formula; symmetry; case; method; result; experiment
WLiF4; Cmmm; -; r2SCAN+U; "ρ 6.10 g/cm^3; E_hull (compound itself excluded from the hull) 73 meV/atom"; -
Ti2Sc2O7; Fd-3m; -; r2SCAN meta-GGA; "ρ 4.20 g/cm^3; cohesive energy per atom 6.88 eV per atom"; -
LiI; Fm-3m; +1% uniaxial strain along [001]; GW (G₀W₀@PBE); calculated minimum direct band gap 6.209 eV; unstrained LiI (Fm-3m): band gap 6.4 eV
Pb5C4Ge; R3m; -; PET-MAD-S 1.6 (machine-learned potential); "Voigt–Reuss–Hill shear modulus 30.47 GPa; isotropic Young's modulus in the Voigt–Reuss–Hill (VRH) scheme 79.45 GPa; elastic stiffness coefficient c11 116.5 GPa; elastic stiffness coefficient c12 42.28 GPa; elastic stiffness coefficient c13 42.37 GPa; elastic stiffness coefficient c33 120.9 GPa"; -
ZnCu2GeS4; P-42c; -; r2SCAN meta-GGA; "Debye sound velocity 3.21 km/s; highest acoustic velocity v_max over all propagation directions 5.87 km/s; minimum sound velocity over all directions 2.28 km/s; characteristic acoustic impedance of the polycrystalline material 24.2 MRayl; minimum lattice thermal conductivity at 300 K (Cahill model) 0.81 W m⁻¹ K⁻¹"; -
cassiterite (SnO2); -; started as Pnnm; DFT (PBE); energy difference ΔE vs. the rutile-type polymorph 0.000 meV/atom; -
CrBO3; Pnma; -; r2SCAN+U; formation enthalpy -2.50 eV per atom; -
Ti6CO2; P-31m; -; PBEsol with the coupling to phonons; Sommerfeld coefficient 34.60 mJ/(mol K²); -
GaCa3N; Pm-3m; compare: mixture; RPBE against the same mixture; RPBE formation energy with respect to the mixture of competing phases 38 meV/atom; -
ZrTe2; P-3m1; sheet, 5 layers; DFT-LDA; energy of cleavage 0.39 J/m2; -
MoP2O7; P-1; -; r2SCAN+U; "ρ 3.27 g/cm^3; E_hull (compound itself excluded from the hull) 16 meV/atom"; -
BaK2As2; I4/mmm; -; HSE06 hybrid DFT; calculated bandgap energy 0.00 eV; -
InGaO3; Cm; -; PET-MAD-S 1.6 (machine-learned potential); volume per atom 11.9 Å³/atom; InGaO3 (P63/mmc): volume 11.42 Å³/atom (diffraction)
TaK3S4; I-43m; -; r2SCAN meta-GGA; formation enthalpy -1.46 eV per atom; -
Pt4CaGe12; Im-3; -; DFT (PBEsol); "mean linear thermal expansion coefficient at 300 K (full QHA, PBEsol) 9.8 ppm/°C; proportion of the expansion from γ > 0 modes offset by γ < 0 modes at 300 K in PBEsol 11 %"; -
LiLuO2; P3m1; -; PBE0; "calculated smallest direct gap 6.57 eV; ρ 7.10 g/cm^3"; -